| Crystal | Symmetry | Functional | Mean atomic volume [Å³/atom] | measured |
|---|---|---|---|---|
| C$_{2}$GeSn | Cmmm | r²SCAN | 15 | - |
| InZr4N3 | P63/mmc | r²SCAN | 15 | - |
| Zr3Al | Pm-3m | r2SCAN+D3 | 21 | volume = 21.18 Å³/atom (diffraction) |
| ClGa | C2/m | r2SCAN+rVV10 | 27 | - |